Calculated properties

| Crystal | Space group | System | Method | Remark | Result | measured |
|---|---|---|---|---|---|---|
| Y2PdSn | Amm2 | - | DFT-PBEsol | - | resistivity ρ at 300 K 60 micro-ohm cm | - |
| Ta4VMo3 | Pmmm | - | DFT-r2SCAN | - | total magnetic moment per atom 0.0 μ_B/atom | - |
| K4BeP2 | R-3m | K vacancy, site 6c at 0 0 0.21, in the growth that favours it most | r2SCAN+rVV10 with HSE06 band edges | further charges may be stable | ΔH_f (E_F = E_VBM + E_g/2) 1.25 eV | - |
| B2NP | P3m1 | at 16 GPa | DFT (LDA) | - | mean atomic volume 8 Å³/atom | - |
| Sr3ZnIrO6 | C2/c | - | DFT-r2SCAN | - | bulk modulus K 118 GPa | - |
| Sr2CaBi2 | P-3m1 | - | HSE06 + spin-orbit coupling | - | intrinsic σ/τ at 300 K 0.0015 ×10¹⁸ per Ω m s; intrinsic σ/τ at 600 K 0.097 ×10¹⁸ per Ω m s; intrinsic σ/τ at 900 K 0.49 ×10¹⁸ per Ω m s | - |
| Hf2N2S | P63/mmc | at 300 K | DFT-r2SCAN | - | lattice thermal conductivity along the a axis 22 W/(m K); lattice thermal conductivity along the b axis 22 W/(m K); lattice part of the thermal conductivity along c 11 W/(m K) | - |
| C3H6N6O5 | P21/c | at 1.5 GPa | r2SCAN+D3(BJ) | doubtful: two programs disagree under rVV10 | lattice parameter b 7.458 Å | C3H6N6O5 (P21/c): a = 10.165, b = 7.812, c = 9.959 Å (173 K, X-ray diffraction, on the paper's own axes) |
| Mn4Al3 | C2/m | - | DFT-r2SCAN | - | max. atomic-sphere spin moment m_s 3.48 μB | - |
| wurtzite MnO | - | - | DFT-HSE06 | - | formation energy from the elements -1.9 eV/atom | MnO (cubic, Fm-3m): formation enthalpy -385.1 kJ/mol, or -1.996 eV/atom (298 K) |
| Fr4AuBr3 | Cmmm | - | DFT-PBEsol | - | electron effective mass m* 0.53 mₑ | - |
| film of LaMg3(110) on bcc W(110), lattice match 2 | - | - | r2SCAN+rVV10 | - | W_sep 2.87 J/m^2; shortest film–substrate distance 2.75 Å; contact potential difference V_CPD -1.45 eV | - |